crystal	space group	case	functional	remark	result	experimental value
Ta2O3(TeO3)2	P21/c	O vacancy, site 4e at 0.28 0.07 0.91	HSE	further charges may be stable	transition level ε(2+/0) measured from the VBM 2.86 eV; transition level ε(2+/0) measured down from the CBM 1.82 eV	-
Co2NiAl5	R-3m	at 4.5 GPa	GGA-PBEsol	-	magnetic moment 0.4 μB/atom	-
Pb2GeS4	P2_1/c	-	r2SCAN+rVV10	-	average Pb Bader charge 1.12 e; average Ge Bader charge 1.42 e; average S Bader charge -0.91 e	-
Sm4GaSbS9	Aea2	-	HSE06, corrected for spin-orbit coupling	4f levels left out	theoretical smallest direct band-gap energy Eg,dir 3.07 eV	band gap 2.23 eV (orthorhombic)
Y2Ni15Ir2	R-3m	-	r2SCAN + SOC	-	anisotropy constant K -3.75 MJ/m³; magnetic anisotropy ΔE -0.33 meV per magnetic atom; spin contribution to the magnetization 0.46 T	-
KMgNpCl6	P-31c	-	r2SCAN+U	-	minimum magnesium–chlorine bond distance d_min 2.52 Å; minimum neptunium–chlorine bond distance d_min 2.76 Å; minimum potassium–chlorine bond distance d_min 3.15 Å	-
BaPbO2	P21/c	-	r²SCAN	-	mean Bader atomic volume of barium 24.6 Å^3; mean Bader atomic volume of lead 24.6 Å^3; mean Bader atomic volume of oxygen 15.8 Å^3	-
MgSiAsP	Cc	point defect v_Si	HSE	further charges may be stable	transition level ε(2+/0) measured from the VBM 0.71 eV; transition level ε(2+/0) measured down from the CBM 1.16 eV; transition level ε(0/2-) measured from the VBM 1.79 eV; transition level ε(0/2-) measured down from the CBM 0.08 eV	-
BiNbO4	P2/c	on the lattice of InNbO4	HSE	-	theoretical minimum direct band gap 3.142 eV	unstrained BiNbO4 (P-1): band gap 3.36 eV (powder, diffuse reflectance)
Cs3RbNa2Bi2	P3m1	-	r2SCAN+rVV10	-	energy spacing of the two uppermost valence bands 0.00 eV	-
Y2Au3Ga2	C2/m	-	r²SCAN	-	occupation n_4d per Y atom 2.1; occupied Y 4d band centre relative to EF -2.45 eV; occupation n_5d per Au atom 9.6; occupied Au 5d band centre relative to EF -5.08 eV; occupation n_4s per Ga atom 1.3; occupied Ga 4s band centre relative to EF -6.73 eV	-
Ca2La4Bi3N2	I4/mmm	-	r2SCAN+rVV10	-	density of electronic states at εF 0.29 per eV per atom	-
Mg4Po3Se	I-42m	-	r²SCAN	-	magnetic moment 0.0 μB/atom	-
D019 Fe3Ge	P63/mmc	-	r²SCAN	-	interband ε2 at 0.5 eV 73; interband ε2 at 0.75 eV 40; interband ε2 at 1 eV 32; interband ε2 at 1.25 eV 19; interband ε2 at 1.5 eV 19; interband ε2 at 2 eV 21	-
CsAuS	Cmcm	temp. 300 K	r2SCAN+rVV10	-	a-axis lattice thermal conductivity of a single 100 nm grain 1.2 W m-1 K-1; lattice thermal conductivity along the b axis within a single 100 nm grain 0.57 W m-1 K-1; c-axis κph within one 100 nm crystallite 1.3 W m-1 K-1	-
Ag4In4S6TeSe	P1	-	optB88-vdW	doubtful: it includes the strain energy of another functional's geometry	E_form -0.5 eV per atom	-